Computed values

| Crystal | Space group | Case | Functional | Remark | Result | measured |
|---|---|---|---|---|---|---|
| AgAuN₄Te₂ | P1̄ | ε_[010] = -0.75%, uniaxial | HSE06+D3 | - | minimum optical phonon frequency ω_min at the Γ point (imaginary modes negative) 27.62 cm⁻¹ | - |
| MgNa₂STe₂Zn | Cm | - | DFT (PBEsol) | - | minimum optical phonon frequency ω_min at the Γ point (imaginary modes negative) 43.85 cm⁻¹; direction-averaged optical dielectric constant 5.796; long-wavelength index of refraction (isotropic average) 2.408 | - |
| Ba₂LuO₆P | Fm3̄m | - | SevenNet-l3i5+D3(BJ) (machine-learned potential) | - | minimum optical phonon frequency ω_min at the Γ point (imaginary modes negative) 121.9 cm⁻¹ | - |
| ordered Ba₀.₅Ca₀.₅Se | P6₃/mmc | - | DFT-LDA | - | minimum optical phonon frequency ω_min at the Γ point (imaginary modes negative) 57.24 cm⁻¹ | - |
| Ag₂CdS₄V | I4̄ | - | DFT (PBEsol) | - | minimum optical phonon frequency ω_min at the Γ point (imaginary modes negative) 34.82 cm⁻¹ | - |
| Mg2Hg5S7 | R3m | +1.5% shear strain between [0001] and [1-100] | DFT (PBEsol) | - | minimum optical phonon frequency ω_min at the Γ point (imaginary modes negative) 15.58 cm⁻¹ | - |
| AsGa₂In₂N₃ | R3m | - | PET-OMAD-S (machine-learned potential) | - | minimum optical phonon frequency ω_min at the Γ point (imaginary modes negative) 47.67 cm⁻¹ | - |
| Au2PdZn | P4/mmm | - | HSE06 hybrid DFT | - | minimum optical phonon frequency ω_min at the Γ point (imaginary modes negative) 77.05 cm⁻¹ | - |
| LaO₂Y | R3̄m | - | SevenNet-0+D3(BJ) (machine-learned potential) | - | minimum optical phonon frequency ω_min at the Γ point (imaginary modes negative) 41.70 cm⁻¹ | - |
| Sc3MgO | Pm-3m | - | vdW-DF-C09 | - | minimum optical phonon frequency ω_min at the Γ point (imaginary modes negative) 204.4 cm⁻¹ | - |
| AsFO | P1̄ | under an applied pressure of 4 GPa | rVV10 | - | minimum optical phonon frequency ω_min at the Γ point (imaginary modes negative) -254.9 cm⁻¹ | - |
| 15R-CSi | R3m | ε_[112̄0] = -1.6%, uniaxial | r2SCAN meta-GGA | - | minimum optical phonon frequency ω_min at the Γ point (imaginary modes negative) 169.1 cm⁻¹ | - |
| CO₂ | Pnma | under an applied pressure of 2 GPa | rVV10 | - | minimum optical phonon frequency ω_min at the Γ point (imaginary modes negative) 57.27 cm⁻¹ | - |
| Bi₄O₄STe | Cmmm | - | r2SCAN meta-GGA | - | minimum optical phonon frequency ω_min at the Γ point (imaginary modes negative) -54.88 cm⁻¹ | - |
| TiZnZr | I4mm | - | DFT (PBEsol) | - | minimum optical phonon frequency ω_min at the Γ point (imaginary modes negative) 160.1 cm⁻¹ | - |
| AsCsZn | C2/m | under an applied pressure of 2 GPa | DFT (PBEsol) | - | minimum optical phonon frequency ω_min at the Γ point (imaginary modes negative) 42.34 cm⁻¹ | - |
| Sb₂SnTe₄ | R3̄m | (0001) plane strained biaxially by +2.4% | DFT-LDA | - | minimum optical phonon frequency ω_min at the Γ point (imaginary modes negative) 38.12 cm⁻¹ | - |
| HgIn4Sb4S | R3m | - | DFT (PBEsol) | - | minimum optical phonon frequency ω_min at the Γ point (imaginary modes negative) 16.59 cm⁻¹ | - |
| gamma-O₂Te | - | - | r2SCAN meta-GGA | - | minimum optical phonon frequency ω_min at the Γ point (imaginary modes negative) 53.79 cm⁻¹; direction-averaged optical dielectric constant 4.565; long-wavelength index of refraction (isotropic average) 2.137 | O2Te (alpha, tetragonal paratellurite, P41212): electronic permittivity 5.38 (single crystal, along c, 300 K, FT-IR reflectance); O2Te (amorphous): refractive index 2.2 (at 589 nm) |
| HfO₆Sn₂ | P3̄1m | - | DFT-LDA | - | minimum optical phonon frequency ω_min at the Γ point (imaginary modes negative) 96.44 cm⁻¹; direction-averaged optical dielectric constant 4.458; long-wavelength index of refraction (isotropic average) 2.111; birefringence n∥ − n⊥ relative to the optic axis -0.061 | - |
| AlAu₂Ce | Fm3̄m | - | DFT (PBEsol) | - | minimum optical phonon frequency ω_min at the Γ point (imaginary modes negative) 66.16 cm⁻¹ | - |
| BaAg2SnS2Se2 | C2 | -1% biaxial strain in the (001) plane | DFT (PBEsol) | - | minimum optical phonon frequency ω_min at the Γ point (imaginary modes negative) 34.65 cm⁻¹ | - |
| F₈InPd₂ | C2/m | - | HISS | - | minimum optical phonon frequency ω_min at the Γ point (imaginary modes negative) 70.08 cm⁻¹ | - |
| sinoite (N₂OSi₂) | - | (010) plane strained biaxially by -4.5% | r2SCAN meta-GGA | - | minimum optical phonon frequency ω_min at the Γ point (imaginary modes negative) 213.1 cm⁻¹; directionally averaged lattice thermal conductivity κL at 300 K 82.03 W/mK; average κL at 300 K (isotopically pure) 83.22 W/mK | - |
| ordered Si₀.₅Ge₀.₅O₂ | P1 | - | rigid-ion Morse (force field) | doubtful | minimum optical phonon frequency ω_min at the Γ point (imaginary modes negative) 38.99 cm⁻¹ | - |
| Ba₂Br₅ClInTl | P1 | - | DFT (PBEsol) | - | minimum optical phonon frequency ω_min at the Γ point (imaginary modes negative) 30.98 cm⁻¹; direction-averaged optical dielectric constant 3.546; long-wavelength index of refraction (isotropic average) 1.883 | - |
| As₂Co₂Sr | I4/mmm | - | DFT (PBEsol) | - | minimum optical phonon frequency ω_min at the Γ point (imaginary modes negative) 117.7 cm⁻¹ | - |
| HgSe₄SiTl₂ | I4̄2m | (100) plane strained biaxially by +1.5% | DFT (PBEsol) | - | minimum optical phonon frequency ω_min at the Γ point (imaginary modes negative) 22.36 cm⁻¹ | - |
| AuBa₂ | P3̄m1 | sheared by +3% between the [112̄0] and [0001] axes | r2SCAN meta-GGA | - | minimum optical phonon frequency ω_min at the Γ point (imaginary modes negative) 57.01 cm⁻¹ | - |
| ClO₄PU | Cmcm | - | SevenNet-l3i5 (machine-learned potential) | - | minimum optical phonon frequency ω_min at the Γ point (imaginary modes negative) 44.61 cm⁻¹ | - |
| MgNi₂Ti | Fm3̄m | - | EAM (force field) | - | minimum optical phonon frequency ω_min at the Γ point (imaginary modes negative) 162.1 cm⁻¹ | - |
| AuCa₂NPt | P4/mmm | - | HSE06 hybrid DFT | - | minimum optical phonon frequency ω_min at the Γ point (imaginary modes negative) 36.49 cm⁻¹ | - |